Pb2La2O7 in Fd-3m, #227 was studied in a learned potential, harmonic, on a structure that the potential relaxed and DFT didn't, where its MLIP-predicted lowest ω_opt(Γ) (< 0 if imaginary) equals 79 cm-1, its ML-potential frequency of the top Gamma-point phonon excluding the LO shift equals 641 cm-1, its minimum phonon frequency over cell-doubling q-points with a machine-learned interatomic potential (negative values denote imaginary frequencies) equals 63 cm-1, its wavenumber of the largest imaginary mode from a machine-learned force field (written as negative, 0 if absent) equals 0 cm-1, its highest phonon frequency from a machine-learned interatomic potential equals 651 cm-1 and its MLIP-predicted mean phonon wavenumber equals 296 cm-1.

The Cl_O defect in Te2SO7 in Pmn21, #31 (on the 2a site, fractional coordinates 0, 0.71, 0.67) was studied in HSE06 hybrid DFT (remark: The perfect crystal gains by a distortion that a defect or a carrier set off in another calculation, so it is probably unstable at 0 K, and these numbers are for the undistorted form), where its (+1/−1) level relative to the valence band maximum equals 2.98 eV and its (+1/−1) level's depth below the conduction band minimum equals 1.47 eV.

Hf2Zn in I4/mmm, #139 was studied in r2SCAN meta-GGA, where its rms Fermi velocity equals 0.46 ×10⁶ m/s, its electron–phonon coupling-weighted log-average phonon energy ħω_log equals 12 meV, its Allen–Dynes root-mean-square phonon frequency ω2 equals 14 meV, its λ⟨ω²⟩ equals 89 meV², its phonon energy at which the cumulative electron-phonon coupling λ(ω) reaches half its total equals 12 meV and its maximum phonon energy equals 22 meV.

Within HSE06 hybrid DFT, BiInSn2Te4 in I-4m2, #119 is found to have a theoretical Eg of 0.0 eV.

Within DFT (PBEsol), La3Y3Zn3AlTl2 in Imm2, #44 is found to have a ΔEf of -0.4 eV/atom.

Within r2SCAN+rVV10, BaCa2S3 in P-3m1, #164 (remark: without LO-TO splitting) is found to have a maximum zone-center phonon frequency (no LO-TO splitting) of 307 cm-1.

Nb4O9(O2) in P1, #1 was studied in derived from HSE06, and from the study of self-trapping (r2SCAN, with the carrier's self-interaction removed), with any spin-orbit correction, where its theoretical band gap (including any spin-orbit correction) minus the self-trapped hole level depth equals 1.54 eV.

Within HSE06 hybrid DFT, CaCdHf2O6 in R-3, #148 is found to have a theoretical minimum direct band gap of 5.37 eV and a theoretical electronic band gap Eg with SOC included of 5.17 eV.

Within r2SCAN meta-GGA, SrCaRh2Si2 in P4mm is found to have an interband imaginary permittivity ε″ at 3 eV of 8.1 and an interband imaginary permittivity ε″ at 5 eV of 4.6.

Within r2SCAN meta-GGA, Y3ZrCu4 in P4/mmm, #123 is found to have a closest Zr–Cu contact distance of 2.79 Å and a closest Y–Cu contact distance of 2.96 Å.

C7H16F3NO3S in P-1 was studied in r2SCAN+rVV10 (remark: doubtful: the cell isn't fully relaxed), where its cell volume per atom equals 9 Å^3/atom. Experiment gives C7H16F3NO3S (P-1) a volume of 10.01 Å³/atom (173 K, diffraction).

Within HSE06 hybrid DFT, K2Te in P4/nmm is found to have a calculated density of 2.690 g cm⁻³, a mean NN distance of 3.464 Å, a unit cell dimension a of 5.302 Å, a c-axis lattice parameter of 9.037 Å and an average distance from the K site to the atoms in its nearest-neighbour shell of 3.909 Å. Measurements on K2Te (phase not stated) find a density of 2.51 g/cm³ (cubic).

Within r2SCAN meta-GGA, Sr2(HF)2(HF2)2(PF6)F in P4122, #91 is found to have a B/G of 2.14, a vl of 4.32 km s⁻¹, a transverse elastic wave velocity vt of 2.32 km s⁻¹, a mean sound velocity vm of 2.59 km s⁻¹, a T_Debye of 335 K and a minimal lattice thermal conductivity (k_min) of 0.94 W m⁻¹ K⁻¹.

Within r2SCAN with HSE06 band edges, the Sr_Ca defect in monoclinic double perovskite Sr2CaMoO6 (in the growth environment that most promotes this defect) (remark: further charges may be stable) is found to have a formation energy with the Fermi level at midgap of 0.34 eV.

K2NaCeCl6 in P21/c was studied in r2SCAN+U, where its occupation n_3p per K atom equals 6.0, its occupied K 3p band centre relative to the VBM equals -13.22 eV, its occupation n_5d per Ce atom equals 1.6, its occupation n_4f per Ce atom equals 1.2, its occupied Ce 4f band centre relative to the VBM equals -0.24 eV and its occupation n_3p per Cl atom equals 5.6.

LaPdP in P63/mmc was studied in r2SCAN meta-GGA, where its lattice vibrational free energy at 50 K equals 27 meV/atom, its lattice vibrational free energy at 100 K equals 22 meV/atom, its lattice vibrational free energy at 200 K equals 0.0 meV/atom, its lattice vibrational free energy at 298 K equals -33 meV/atom, its lattice vibrational free energy at 600 K equals -178 meV/atom and its lattice vibrational free energy at 1000 K equals -430 meV/atom.